C5H10Cl3MoO2 [P-1]
functional: r²SCAN+rVV10
energy above the convex hull: 73 meV/atom
E_coh: 4.26 eV per atom
mass per unit volume: 2.04 g/cm³

AgAlTe2 [I-42d], -3% biaxial strain in the (100) plane
functional: HSEsol
calculated Eg (direct): 2.037 eV
measured: unstrained AgAlTe2 (I-42d): band gap = 2.35 eV